First-principles data

According to GGA-PBEsol, AlB2-type YB2 has a direction-averaged CLTE at room temperature of 5.873 ppm/°C, a Grüneisen parameter at room temperature of 1.198, a constant-pressure heat capacity (Cp) at room temperature of 54.66 J/(mol K) and an entropy S at T = 298.15 K of 45.69 J/(mol K). Experimentally, it has a linear thermal expansion coefficient of 9.4 10⁻⁶/K (in the basal plane, 300 to 900 K). At the GGA-PBEsol level, NaCl-type SnSe shows a direction-averaged CLTE at room temperature of 19.86 ppm/°C, a Grüneisen parameter at room temperature of 2.170, a constant-pressure heat capacity (Cp) at room temperature of 50.90 J/(mol K) and an entropy S at T = 298.15 K of 93.54 J/(mol K). As measured, SnSe (Pnma) has a heat capacity of 51.76 J/(mol K) (298.15 K, differential scanning calorimetry) and a standard entropy of 89.5 J/(mol K) (298.15 K). At the GGA-PBEsol level, ZrIn3N4 (Pm-3m) shows a direction-averaged CLTE at room temperature of 11.89 ppm/°C, a Grüneisen parameter at room temperature of 2.291, a constant-pressure heat capacity (Cp) at room temperature of 178.40 J/(mol K) and an entropy S at T = 298.15 K of 202.64 J/(mol K). According to GGA-PBEsol, B2 YTl has a direction-averaged CLTE at room temperature of 16.47 ppm/°C, a Grüneisen parameter at room temperature of 1.935, a constant-pressure heat capacity (Cp) at room temperature of 51.36 J/(mol K) and an entropy S at T = 298.15 K of 99.20 J/(mol K).